First-principles data

With r2SCAN, we obtain for RhKSeS (R3m, no. 160) a mean Bader atomic volume of potassium of 20.8 Å³, a mean Bader atomic volume of rhodium of 15.4 Å³, a mean Bader atomic volume of selenium of 26.2 Å³ and a mean Bader atomic volume of sulfur of 24.1 Å³.
Calculations on Ag4Au5Pd (Cmmm, no. 65) with EAM (force field) (remark: without LO-TO splitting) yield an ω_max(Γ) of 170 cm-1.
With r2SCAN + spin-orbit coupling, we obtain for hole carriers in beta-magnesium silver antimonide (P4/nmm, no. 129) (remark: The undoped crystal's own electrons and holes change the coefficient by 10 μV/K or more up to 10²¹ per cm³ at 300 K, up to 10²¹ at 600 K and up to 10²¹ at 900 K, and the second set's often at heavier doping and lower temperature too. Those values hang on the overlap, and on giving electrons and holes the same relaxation time. r2SCAN can close a real gap. HSE06 gives these bands no gap) a 300 K Seebeck coefficient when doped to 1e+18 carriers per cubic centimeter of 7 μV K⁻¹, a 300 K Seebeck coefficient when doped to 1e+19 carriers per cubic centimeter of 7 μV K⁻¹, a 300 K Seebeck coefficient when doped to 1e+20 carriers per cubic centimeter of 8 μV K⁻¹ and a 300 K Seebeck coefficient when doped to 1e+21 carriers per cubic centimeter of 9 μV K⁻¹.
With GW (G0W0@r2SCAN), we obtain for AuRbC2 (P42/mmc, no. 131) a computed energy gap of 3.71 eV.
Calculations on MnAu5Zn4 (P4/mmm) with r2SCAN yield a G of 24.2 GPa, a Young's modulus of elasticity of 68.4 GPa, a Poisson's ratio (μ) of 0.41, a density ρ of 13.7 g/cm^3, a bulk modulus of 132 GPa and a universal elastic anisotropy index of 8.6.
Calculations on a carbon-on-antimony substitution in ZnBa2Sb2 (Ibam, no. 72) (in the growth that favours it most) with r2SCAN+rVV10 with HSE06 band edges (remark: further charges may be stable) yield an E_form (EF at midgap) of 3.84 eV.
Calculations on PuThCl6 (R-3, no. 148) with r2SCAN+rVV10 yield a ΔHf of -2.41 eV per atom.
With PBEsol, we obtain for AgPt2B (R3m, no. 160) a density of states N(E) averaged over approximately EF ± 0.2 eV of 0.251 states/eV per atom, an average vF of 6.951 10⁵ m/s, an elastic modulus C11 of 152.6 GPa, an elastic modulus C12 of 155.6 GPa, an elastic modulus C13 of 177.1 GPa and an elastic modulus C33 of 245.4 GPa.
With r2SCAN+U, we obtain for huntite-type gadolinium chromium borate (remark: without LO-TO splitting) an ω_max(Γ) of 1331 cm-1. As measured, GdCr3(BO3)4 (R32) has a highest zone-centre phonon of 1325 cm⁻¹ (powder, IR absorption in KBr).
With the study of a defect (r2SCAN, against HSE06's band edges), we obtain for interstitial O in Y4C7 (P21/c) a formation energy of the defect with the Fermi level at mid-gap, under growth conditions that favour it of 2.75 eV and an interstitial formation energy at mid-gap (elemental reference) of -2.88 eV.
With r2SCAN+rVV10, we obtain for Sn2Y6SbTe3 (C2/m, no. 12) a computed energy gap of 0.00 eV.
Calculations on V3ScO9 (C2/c, no. 15) with r2SCAN yield a splitting of the top two valence bands of 0.00 eV.
Calculations on a-ZrO2 with a Pt metal gate with r2SCAN with HSE06 band edges (remark: a learned potential made the glass; doubtful) yield a p-type SBH of 2.82 eV.
With r2SCAN, we obtain for a (0 1 0)-oriented Sn2Lu surface (Cmcm, no. 63) (outermost layer 2 Sn, subsurface Lu) a work function φ of 4.65 eV.
Calculations on I4/mcm Fe2B(001) on P-1 HfZrO4(001) [baddeleyite (001)] with r2SCAN+rVV10 yield a d_min (film–substrate) of 1.99 Å and a dipole-induced potential shift at the interface of 0.496 eV.
Calculations on a (1 0 1)-oriented Fe3YBa2O8 surface (P4/mmm, no. 123) (outermost layer half a layer of O, subsurface O and BaFe, from the bulk band edges) with r2SCAN+U yield a surface electron affinity χ of 2.46 eV.
With r2SCAN, we obtain for AlV2B6 (P6/mmm, no. 191) an optical reflectivity R at 450 nm of 54 %, an optical reflectivity R at 550 nm of 53 %, an optical reflectivity R at 633 nm of 57 % and an optical reflectivity R at 650 nm of 57 %.
Calculations on Cu2ZnF6 (Pnnm) with r2SCAN+U yield a mean Bader charge on copper atoms of 1.45 e, a mean Bader charge on zinc atoms of 1.53 e and a mean Bader charge on fluorine atoms of -0.74 e.
With r2SCAN with HSE06 band edges, we obtain for an oxygen vacancy defect in Ta6BaO16 (Amm2, no. 38) (site 2a at 0 0 0.19, in the growth that favours it most) (remark: further charges may be stable; By its imaginary polar vibration the perfect crystal would distort at 0 K, and these numbers are for the undistorted form) a defect formation energy of the +2 charge state for EF at the valence band edge of -4.73 eV.
Calculations on Y2Se3 (C2/m) with r2SCAN + spin-orbit coupling yield an undoped Seebeck coefficient along the best-conducting direction at 900 K of -391 μV K⁻¹, an intrinsic Seebeck coefficient along the second most conductive axis at 900 K of -334 μV K⁻¹ and an intrinsic S at T = 900 K along the principal axis with the smallest σ of -220 μV K⁻¹.
Calculations on a (0 0 1)-oriented Cu4MgY surface (Cmmm, no. 65) with r2SCAN yield a specific surface energy of 1.32 J/m².
Calculations on TiHfCrO6 (P42nm, no. 102) with r2SCAN+U yield a mean local plus induced spin moment per Cr atom of 2 μB.
With r2SCAN, we obtain for PtCo2 (Immm, no. 71) a volume-normalized absorption cross section of a small nanosphere in water (400–700 nm) of 12 μm²/μm³ and a volume-normalized absorption cross section of a small nanosphere in water (700–1350 nm) of 3.3 μm²/μm³.
Calculations on Fe3Rh4In (P4/mmm) with r2SCAN yield a L* value of 80, an a* (CIELAB colour) of 1, a CIELAB b* of -2 and a chroma C* of 2.